First-principles data

Q: What does PET-MAD, harmonic, at constant volume, on a structure that the potential relaxed and DFT didn't give for KBe2Sb2 [I4/mmm]?
A: The constant-volume heat capacity CV at 298 K (MLIP, harmonic approximation) is 112.5 J/(mol K).

Task: estimate the PET-OMAD-S (machine-learned potential) result for HgY2Zn [Fm-3m, cubic].
Answer: directionally averaged linear coefficient of thermal expansion (CTE) at 300 K 14.11 ×10⁻⁶ K⁻¹, mean Gruneisen parameter ⟨γ⟩ (300 K) 1.593, isobaric heat capacity Cp at T = 300 K 99.68 J/(mol K) and entropy at 298.15 K 184.08 J/(mol K)

Q: What does PBEsol, quasi-harmonic to first order, at constant pressure, with the electrons' part, if any give for Cu6P2S [P-3m1, trigonal]?
A: The constant-pressure heat capacity at 300 K calculated with PBEsol is 222.3 J/(mol K).

Task: estimate the a learned potential, quasi-harmonic to first order, at constant pressure, on a structure that the potential relaxed and DFT didn't result for NTa [P-62m, hexagonal].
Answer: constant-pressure heat capacity at 300 K from a machine-learning potential 36.0 J/(mol K)
In experiments on it, the heat capacity is 41 J/(mol K) (ε, hexagonal).

Q: What does PET-OMAD-S (machine-learned potential) give for BeSeTeZn [R3m, rhombohedral]?
A: The lowest ω_opt(Γ) (< 0 if imaginary) is 58.93 cm-1, the directionally averaged linear coefficient of thermal expansion (CTE) at 300 K is 8.023 ×10⁻⁶ K⁻¹, the linear thermal expansivity normal to the c-axis at 300 K is 9.287 ×10⁻⁶ K⁻¹, the linear thermal expansion coefficient parallel to the c axis at 300 K is 5.497 ×10⁻⁶ K⁻¹, the mean Gruneisen parameter ⟨γ⟩ (300 K) is 0.868 and the isobaric heat capacity Cp at T = 300 K is 89.00 J/(mol K).

Task: estimate the PET-OMat, harmonic, at constant volume, on a structure that the potential relaxed and DFT didn't result for Li3LaCrN3 [R-3].
Answer: constant-volume heat capacity CV at 298 K (MLIP, harmonic approximation) 151.2 J/(mol K)

Task: estimate the a learned potential, harmonic, on a structure that the potential relaxed and DFT didn't result for FeKO2 [Pna21, orthorhombic] (element: K).
Answer: MLIP ratio of the top to the bottom of the first phonon gap (1 if gapless) 1.13, ZPE (MLIP) 55.3 meV per atom, vibrational entropy at 298 K by a learned potential 101.2 J/(mol K), MLIP-predicted mean potassium phonon frequency 132 cm-1 and 1D u_rms (K, 298 K, ML potential) 0.147 Å
In experiments on FeKO2 (Pbca), the standard entropy is 87.9 J/(mol K) (298 K).

Q: What does PET-OMAD-S (machine-learned potential) give for cubic AsB [F-43m, cubic]?
A: The directionally averaged linear coefficient of thermal expansion (CTE) at 300 K is 3.971 ×10⁻⁶ K⁻¹, the mean Gruneisen parameter ⟨γ⟩ (300 K) is 0.755, the isobaric heat capacity Cp at T = 300 K is 34.80 J/(mol K) and the entropy at 298.15 K is 32.98 J/(mol K).
Experiment gives AsB (F-43m) a linear thermal expansion coefficient of 4.2 10⁻⁶/K (298 K, X-ray diffraction), a Grüneisen parameter of 0.82 (cubic), a heat capacity of 34 J/(mol K) (zincblende, 300 K) and a standard entropy of 31.5 J/(mol K) (298 K).

Task: estimate the PET-OMAD-S (machine-learned potential) result for NbO [Pm-3m, cubic] (under 6 GPa pressure).
Answer: lowest ω_opt(Γ) (< 0 if imaginary) 148.8 cm-1, directionally averaged linear coefficient of thermal expansion (CTE) at 300 K 5.080 ×10⁻⁶ K⁻¹, mean Gruneisen parameter ⟨γ⟩ (300 K) 1.453, isobaric heat capacity Cp at T = 300 K 40.42 J/(mol K) and entropy at 298.15 K 41.60 J/(mol K)
In the lab, NbO (Pm-3m) at ambient pressure shows a linear thermal expansion coefficient of 4.8 10⁻⁶/K (295 to 1123 K, quoted in a table), a heat capacity of 9.86 cal/(mol K) (298 K) and a standard entropy of 50 J/(mol K) (298 K).

Task: estimate the PBEsol, harmonic, at constant volume result for C2CoNaO6 [R-3, rhombohedral].
Answer: harmonic lattice specific heat at 298 K computed with the PBEsol functional 150 J/(mol K)

Task: estimate the PBEsol, quasi-harmonic to first order, at constant pressure, with the electrons' part, if any result for Ni16Sc6Si7 G-phase.
Answer: constant-pressure heat capacity at 300 K calculated with PBEsol 676 J/(mol K)

Q: What does PBEsol, harmonic, at constant volume give for CoO2Pt delafossite (element: Pt)?
A: The harmonic lattice specific heat at 298 K computed with the PBEsol functional is 70.0 J/(mol K).

Task: estimate the GGA-PBEsol result for Mg3ZnO4 [Pm-3m].
Answer: directionally averaged linear coefficient of thermal expansion (CTE) at 300 K 11.35 ×10⁻⁶ K⁻¹, mean Gruneisen parameter ⟨γ⟩ (300 K) 1.675, isobaric heat capacity Cp at T = 300 K 157.92 J/(mol K) and entropy at 298.15 K 129.60 J/(mol K)

Q: What does PET-OMAD-S (machine-learned potential) give for CGe3 [P-4m2, tetragonal]?
A: The lowest ω_opt(Γ) (< 0 if imaginary) is 118.4 cm-1, the directionally averaged linear coefficient of thermal expansion (CTE) at 300 K is 7.886 ×10⁻⁶ K⁻¹, the mean Gruneisen parameter ⟨γ⟩ (300 K) is 1.183, the isobaric heat capacity Cp at T = 300 K is 84.16 J/(mol K) and the entropy at 298.15 K is 96.68 J/(mol K).

Q: What does GGA-PBEsol give for O2Rh [P42/mnm, tetragonal]?
A: The lowest ω_opt(Γ) (< 0 if imaginary) is 147.9 cm-1, the directionally averaged linear coefficient of thermal expansion (CTE) at 300 K is 3.647 ×10⁻⁶ K⁻¹, the mean Gruneisen parameter ⟨γ⟩ (300 K) is 1.004, the isobaric heat capacity Cp at T = 300 K is 53.31 J/(mol K) and the entropy at 298.15 K is 46.29 J/(mol K).
In the lab, it shows a standard entropy of 45.12 J/(mol K) (298.15 K, second-law value from solid-state emf at 850-1050 K).

Q: What does r2SCAN, harmonic give for B2NiTa [Pnma, orthorhombic] (element: Ni)?
A: The ω_upper/ω_lower of the lowest phonon gap (r2SCAN, 1 if none) is 1.05, the r2SCAN ZPE is 74.4 meV per atom, the r2SCAN vibrational entropy at 298 K is 70.0 J/(mol K), the average vibrational frequency of Ni (r2SCAN) is 248 cm-1, the ⟨F⟩_Ni (r²SCAN) is 238 N/m and the square root of the one-axis MSD of nickel atoms at 0 K calculated with the r²SCAN functional is 0.0358 Å.